Compound, Space group, System, Functional, Remark, Result, observed
NaIn2WF8, C2/m, -, r²SCAN+U, -, ΔE to next VB (same spin) 1.52 eV, -
K₂CeSbSe₄, No. 10, -, r²SCAN+rVV10 shifted to the HSE06 gap, -, calculated optical absorption onset relative to Eg 1.23 eV; threshold energy for direct absorption of 10 per micrometer 3.78 eV; optical absorption coefficient for vertical transitions at a wavelength of 589 nm 0.71 per μm; ideal PCE at 0.5 μm absorber thickness (direct transitions only) 10.4 %, -
SmDy₂ErN₄, No. 10, -, DFT (r2SCAN), -, me* 0.18 m_0, -
dipotassium oxalate, No. 55, -, DFT (r2SCAN), -, ε∞ 2.33; ionic dielectric constant ε_ion 3.26; n 1.53; double refraction 0.169; sub-gap reflectivity R 0.043; electronic polarisability 8.32 Å³ per formula unit, -
NaBrCl₃, No. 1, -, DFT (r2SCAN), -, r²SCAN bandgap excluding SOC 2.29 eV, -
ordered Cd₀.₈Hg₀.₂S₀.₂Se₀.₈, No. 160, -0.8% biaxial strain in the (0001) plane, Stillinger-Weber (force field), -, atomic volume 27 Å³ per atom, -
ordered CuIn₀.₅Ga₀.₅Te₂, No. 82, temperature: 300, DFT (PBEsol), -, "κL in the highest-conductivity direction (BTE, PBEsol, 300 K) 8.72 W m-1 K-1; κl,avg (300 K, isotopically pure, BTE, PBEsol) 8.66 W m-1 K-1; relative contribution of four-phonon processes to the scattering of heat-carrying modes at 300 K, from the Boltzmann transport equation with the PBEsol functional 18.0 %; PBEsol BTE phonon MFP at 50% thermal conductivity accumulation at 300 K 157.5 nm; PBEsol lattice thermal conductivity κa at T = 300 K from the Peierls–Boltzmann equation 8.72 W m-1 K-1; κL along b at 300 K (BTE, PBEsol) 8.72 W m-1 K-1", -
ordered ZnTe₀.₇₅Se₀.₂₅, No. 215, Eu-for-Zn substitution (Eu(Zn)), r²SCAN+rVV10 with HSE06 band edges, -, ZPL position for electron capture by a center of charge +1 1.87 eV; Franck–Condon shift for electron capture at charge +1 0.13 eV; luminescence band maximum for radiative capture of an electron by the defect with charge +1 1.74 eV; emission linewidth at 300 K for electron capture by the +1 charge state 0.19 eV, -
GaTa₄Te₄S₄, No. 216, -, r²SCAN+rVV10, -, magnetization 0.035 T, -
Ba₃SrNb₂O₉, No. 164, "Rb-for-Ba substitution (Rb(Ba)) (12-fold site), 1 in 9", hybrid DFT (HSE06), "doubtful: the k-mesh, or the interpolation on it, may be too coarse", calculated gap between the highest occupied and lowest unoccupied levels 0.035 eV, -
TbCo2Si2, I4/mmm, "(001) surface, ending in half a plane of Tb over Si", DFT (r2SCAN), -, change in distance of the outermost Tb atoms from the slab midplane on relaxation -0.34 Å, -
monoclinic hafnia, No. 14, pair made of an Y-for-Hf substitution and a Sn-for-Hf substitution (Y(Hf)–Sn(Hf)), hybrid DFT (HSE06), the host may rearrange around Y_Hf(+1), association energy for Fermi level at the host's own trapped hole's level (> 0 is attractive) 0.18 eV, -
RbSmMo2O8, Pbcn, Sm on Rb's site, r²SCAN with HSE06 band edges, further charges may be stable, free-to-bound emission linewidth at 300 K (hole capture in charge state +1) 0.53 eV, -
C₂H₆O₂, No. 19, -, HSE06+D3(BJ), -, me* 1.48 m_0, -
Ba₂RhPt₃Ga₄, No. 115, -, DFT (r2SCAN), -, zz component of the Ba electric-field-gradient tensor in its principal axis system -0.86 ×10²¹ V/m²; asymmetry parameter η of the Ba EFG tensor 0.36; absolute value of eQV_zz/h at the barium nucleus 4.92 MHz; highest-frequency Ba NQR line 2.51 MHz; asymmetry parameter η of the Rh EFG tensor 0.00, -
Cs2RbGaOS2, P21/c, -, DFT (r2SCAN), -, high-frequency dielectric constant ε∞ (r2SCAN) 3.37, -
C₆H₃KN₂O₄, No. 9, conduction electrons, HSE06 + spin-orbit coupling, -, thermopower at 600 K for a doping level of 1e+18 cm⁻³ -704 μV/K; thermopower at 600 K for a doping level of 1e+19 cm⁻³ -506 μV/K; thermopower at 600 K for a doping level of 1e+20 cm⁻³ -309 μV/K; thermopower at 600 K for a doping level of 1e+21 cm⁻³ -123 μV/K, -
FeIr₃(0 0 1) slab, No. 139, "2 Ir termination above FeIr and, on the other side, FeIr termination above 2 Ir", DFT (r2SCAN), -, γ_avg 3.08 J m-2; half the trace of the mean surface stress tensor (tensile positive) 3.7 N/m, -
CsCl-type cesium auride, No. 221, -, DFT (r2SCAN), -, atomic volume 39 Å³ per atom, volume 38.71 Å³/atom (diffraction)
Li₅TiP₃, No. 15, -, DFT (r2SCAN), -, me*[001] 0.29 m_0; electron mass parallel to the b-axis 2.2 m_0; effective electron mass along a* 7.0 m_0, -
BaCdSn, Cmcm, -, SOGGA, -, calculated energy band gap 0.0 eV, -
Ag2Li2TiS4, C2, -, DFT (PBEsol), -, crystal density 3.663 g cm⁻³; average nearest-neighbor distance ⟨dNN⟩ 2.366 Å, -
BaAl₄O₇, No. 62, conduction electrons, HSE06 + spin-orbit coupling, -, thermopower at 600 K for a doping level of 1e+18 cm⁻³ -470 μV/K; thermopower at 600 K for a doping level of 1e+19 cm⁻³ -275 μV/K; thermopower at 600 K for a doping level of 1e+20 cm⁻³ -110 μV/K, -
LaYPdCu, Amm2, -, DFT (r2SCAN), -, elastic tensor component C44 17.3 GPa; elastic tensor component C55 26.0 GPa; elastic tensor component C66 24.2 GPa, -
Cs4Sb2O5, Cm, -, r²SCAN+rVV10, -, oxygen 2p occupation number per atom 5.1; centre of gravity of the occupied O 2p states with respect to the top of the valence band -1.84 eV, -
AgBiP2S6, P-1, "As on S's site, site 2i at 0.32 0.3 0.03, in the growth that favours it most", r²SCAN+rVV10 with HSE06 band edges, -, formation energy at the VBM for charge state +1 0.28 eV; formation energy at the VBM for charge state 0 1.18 eV; formation energy at the VBM for charge state -1 1.73 eV, -
Cr2Ta2O11, R-3m, -, r²SCAN+rVV10, -, elastic tensor component C11 194 GPa; elastic tensor component C12 66.6 GPa; elastic tensor component C13 27.4 GPa; elastic tensor component C33 24.7 GPa; elastic tensor component C44 43.7 GPa; elastic tensor component C14 16.5 GPa, -
SrMnO(BO₃), No. 62, -, r²SCAN+U, -, vibrational free energy F_vib at T = 50 K 85 meV per atom; vibrational free energy F_vib at T = 100 K 84 meV per atom; vibrational free energy F_vib at T = 200 K 75 meV per atom; vibrational free energy F_vib at T = 298 K 60 meV per atom; vibrational free energy F_vib at T = 600 K -18 meV per atom; vibrational free energy F_vib at T = 1000 K -174 meV per atom, -
NiCuSn, No. 131, -, DFT (r2SCAN), -, average interband ε₂ between 800 and 2500 nm 17, -
AgCuGa2Se4, I-42m, on the lattice of AgCuAl2Se4, DFT (PBEsol), without LO-TO splitting, highest-frequency Γ mode without LO–TO splitting 259 cm⁻¹, -
CaAlTeO₆, No. 163, -, DFT (r2SCAN), -, ρλ along the worst axis 74.1 ×10⁻¹⁶ Ω m²; degree of transport spin polarisation -100 %, -
Y₃TeI₇, No. 156, -, r²SCAN+rVV10 shifted to the HSE06 gap, -, ordinary refractive index at 589 nm 2.35; index of refraction for c-polarized light (589 nm) 2.27, -